DFT results

We ran r2SCAN meta-GGA on BaSb2O4 in P21 and found that its volume is 23 Å³ per atom.
We ran r2SCAN meta-GGA on AlBAs2 in P-4m2, tetragonal (at 4 GPa) and found that its volume is 17 Å³ per atom.
We ran PET-MAD-S 1.6 (machine-learned potential) on CaPb2P2 in P-3m1, trigonal and found that its volume is 28 Å³ per atom.
When MgReO4 in P2/c is calculated with r2SCAN meta-GGA, the volume is 11 Å³ per atom.
We ran r2SCAN meta-GGA on Sc3Be8Si2P6 in P-3m1 and found that its volume is 15 Å³ per atom.
We ran r2SCAN meta-GGA on TcP3 in Pnma, orthorhombic and found that its volume is 17 Å³ per atom.
We ran DFT-LDA on WP (tungsten phosphide) in P-6m2, hexagonal and found that its volume is 14 Å³ per atom. Measurements on WP (Pnma) find a volume of 14.39 Å³/atom (diffraction).
When CaC2O2N2 (calcium cyanate) in R-3, rhombohedral is calculated with HSE06 hybrid DFT, the volume is 11 Å³ per atom.
When MgCoSi in P4/nmm, tetragonal is calculated with r2SCAN meta-GGA, the volume is 14 Å³ per atom.
We ran GGA-PBEsol on NaNCO in R3m, rhombohedral ((11-20)-plane biaxial strain: +2%) and found that its volume is 15 Å³ per atom. As measured, unstrained NaNCO (R3m) has a volume of 13.93 Å³/atom (diffraction).
We ran PET-OMAD-S (machine-learned potential) on ordered SnSb0.5As0.5 in P4/mmm, tetragonal and found that its volume is 26 Å³ per atom.
When B2 ZrRu in Pm-3m, cubic is calculated with DFT-LDA, the volume is 17 Å³ per atom. In experiments on it, the volume is 17.21 Å³/atom (diffraction).
We ran CHGNet 0.3.0 (machine-learned potential) on MgZnO2 in P-6m2 and found that its volume is 12 Å³ per atom.
We ran r²SCAN+rVV10 on Na2Si4O9 (sodium tetrasilicate) in C2, monoclinic and found that its volume is 14 Å³ per atom.
We ran WC on RbO3Br in R3m, rhombohedral ((0001)-plane biaxial strain: +0.5%) and found that its volume is 18 Å³ per atom.
We ran GGA-PBEsol on rock-salt MgS in Fm-3m (+2% uniaxial strain along [001]) and found that its volume is 18 Å³ per atom. In experiments on unstrained MgS (Fm-3m), the volume is 17.61 Å³/atom (diffraction).
When CsAu (cesium auride) in Pm-3m, cubic ((001)-plane biaxial strain: -1%) is calculated with PET-OMat-S (machine-learned potential), the volume is 41 Å³ per atom. Measurements on unstrained CsAu (Pm-3m) find a volume of 38.71 Å³/atom (diffraction).
When C40 niobium disilicide in P6222, hexagonal is calculated with PET-OMAD-S (machine-learned potential), the volume is 14 Å³ per atom. As measured, it has a volume of 14.60 Å³/atom (diffraction).
When Li2MgSbH in P4/mmm is calculated with HSE06 hybrid DFT, the volume is 15 Å³ per atom.
When ordered Mg0.5Zn0.5Te in R3m, rhombohedral is calculated with GGA-PBEsol, the volume is 31 Å³ per atom.
We ran GGA-PBEsol on 3R-LaCuO2 (at 4 GPa) and found that its volume is 17 Å³ per atom. As measured, LaCuO2 (R-3m) at ambient pressure has a volume of 18.10 Å³/atom (diffraction).
When YMoB4 in Pbam is calculated with r2SCAN meta-GGA, the volume is 11 Å³ per atom. In experiments on it, the volume is 10.51 Å³/atom (diffraction).
When NaScS2 in I41/amd is calculated with r2SCAN meta-GGA, the volume is 20 Å³ per atom.
We ran GGA-PBEsol on MgCdTe2 in R3m and found that its volume is 34 Å³ per atom.